Within HSE06, Rb2Sc4O7 (P-31m) is found to have a computed E<sub>g</sub> of 5.99 eV.
Within HSE06, SrTa<sub>2</sub>Nb<sub>2</sub>O<sub>6</sub> (P4/mmm, no. 123) is found to have a computed E<sub>g</sub> of 0.00 eV.
CoFe<sub>3</sub>IrS<sub>13</sub> (P2<sub>1</sub>, no. 4) was studied in DD-r2SCANH with spin-orbit coupling, where its computed E<sub>g</sub> equals 0.95 eV.
BiRu<sub>2</sub>O<sub>7</sub> (I2<sub>1</sub>2<sub>1</sub>2<sub>1</sub>, no. 24) was studied in HSE06, where its computed E<sub>g</sub> equals 0.44 eV.
MgSnSeO<sub>6</sub> (P312, no. 149) was studied in DD-RSH-CAM, where its computed E<sub>g</sub> equals 5.62 eV.
Rb<sub>3</sub>BAs<sub>2</sub> (C2/c, no. 15) was studied in LDA, where its computed E<sub>g</sub> equals 1.42 eV.
Within GW (G0W0@r2SCAN), BaMnF<sub>4</sub> (Cmc2<sub>1</sub>, no. 36) is found to have a computed E<sub>g</sub> of 6.42 eV.
Ba<sub>5</sub>Rh<sub>3</sub>N<sub>3</sub> (P-62m, no. 189) was studied in HSE06, where its computed E<sub>g</sub> equals 0.00 eV.
Within HSE06, bcc Pt is found to have a computed E<sub>g</sub> of 0.00 eV. When Pt (Fm-3m) is measured, the band gap is 0 eV (a metal, no gap).
monoclinic As<sub>2</sub>Te<sub>3</sub> (ε_[001] = -3%, uniaxial) was studied in HSE06+D3(BJ), where its computed E<sub>g</sub> equals 0.57 eV. Experiment gives unstrained As2Te3 (monoclinic, C2/m) a band gap of 1.0 eV (0 K).
Mn<sub>2</sub>B (I4/mcm, no. 140) was studied in LDA, where its computed E<sub>g</sub> equals 0.00 eV. In the lab, Mn2B (phase not stated) shows a band gap of 0 eV (a metal, no gap).
Within HSE06, AgVS<sub>2</sub> (P-6m2, no. 187) is found to have a computed E<sub>g</sub> of 0.42 eV.
RbErTe<sub>2</sub> (R-3m, no. 166) was studied in HISS (remark: doubtful), where its computed E<sub>g</sub> equals 2.31 eV.
Within HSE06, a disordered solid solution of Ti<sub>x</sub>Hf<sub>1−x</sub>O<sub>2</sub> (x = 0.75) (Pbca, no. 61) is found to have a computed E<sub>g</sub> of 4.13 eV.
Within HSEsol, ordered Sc<sub>3</sub>Sn<sub>0.5</sub>Ge<sub>0.5</sub>Se<sub>2</sub> (C2/m, no. 12) is found to have a computed E<sub>g</sub> of 0.00 eV.
LaFe<sub>2</sub>Si (R3m, no. 160) was studied in r2SCAN, where its computed E<sub>g</sub> equals 0.00 eV.
Within HSE06, HfZrRu4Si2 (P4/mmm) is found to have a computed E<sub>g</sub> of 0.89 eV.
CsRbCN<sub>2</sub> (Cm, no. 8) was studied in HSE06, where its computed E<sub>g</sub> equals 3.94 eV.
Within HSE06, TaCu<sub>6</sub>Al<sub>5</sub> (Cmmm, no. 65) ((001) plane strained biaxially by +1.6%) is found to have a computed E<sub>g</sub> of 0.00 eV.
Ce1 Cs1 I6 K2 (R3, No. 146) was studied in HSE06, where its computed E<sub>g</sub> equals 4.40 eV.
Within r2SCAN, PbTiO<sub>3</sub> (Cc, no. 9) is found to have a computed E<sub>g</sub> of 2.98 eV.
SnWO<sub>4</sub> (P2<sub>1</sub>3, no. 198) was studied in DD-RSH-CAM with spin-orbit coupling, where its computed E<sub>g</sub> equals 5.58 eV. In experiments on it, the band gap is 2.7 eV (β (cubic), direct, approximate).
LiC12 (P6/mmm) was studied in r2SCAN+D4, where its computed E<sub>g</sub> equals 0.00 eV. As measured, it has a band gap of 0 eV (a metal, no gap).
coesite (SiO<sub>2</sub>) (C2/c, no. 15) ((010) plane strained biaxially by -0.8%) was studied in GW (G0W0@r2SCAN), where its computed E<sub>g</sub> equals 9.03 eV. Experiment gives SiO2 (P3221) an optical gap of 8.5 eV (the onset of absorption, not the exciton's peak, at 80 K, by optical absorption, on a single crystal).